First-principles data

HSE06 predicts that Cs2 Sn1 Te4 Zn2 [C2/m] has a computed lowest direct bandgap of 1.480 eV. HISS predicts that Al2 Ga1 In1 N4 [R3m] has a computed lowest direct bandgap of 2.950 eV. PBEsol0 gives Ga2 Se2 Zn1 [C2/m] (lattice parameters set to HgGa$_2$Se$_2$ values) a computed lowest direct bandgap of 2.219 eV. HSE06@PBE predicts that Cl2 Li5 P1 S4 [Amm2] has a computed lowest direct bandgap of 3.878 eV. When N2 (Pa-3) is measured, the optical gap is 8.5 eV (film, 6 K, VUV absorption). HSE06+D3 predicts that alpha-nitrogen [Pa$\bar{3}$] (at 1.5 GPa) (remark: doubtful: the pseudopotential, basis or grid may have caused an error) has a computed lowest direct bandgap of 9.274 eV and a harmonic mean of the directional hole effective masses of 7.873 mₑ. HSE06 gives Ba1 Mg3 O4 [Cmmm] a computed lowest direct bandgap of 3.823 eV. HSE06 gives YSc2Al2N5 [R3m] (-3% biaxial strain in the (0001) plane) a computed lowest direct bandgap of 1.823 eV. evGW@r2SCAN predicts that K1 O1 Tl1 [C2/m] (-0.8% strain applied along the [100] axis) has a computed lowest direct bandgap of 3.099 eV. sX-LDA predicts that Au1 C4 N3 [Ima2] has a computed lowest direct bandgap of 4.325 eV. As measured, ZnS (zincblende, F-43m) has a band gap of 3.54 eV (300 K, direct). HSE06 predicts that zinc sulfide [P6$_3$mc] has a computed lowest direct bandgap of 3.325 eV. HSE06 gives As1 Ga6 N5 [P31m] a computed lowest direct bandgap of 2.148 eV. WC gives Cs2SrCdCl6 [Fm-3m] (+1.6% biaxial strain in the (110) plane, other dimensions held) a computed lowest direct bandgap of 3.850 eV.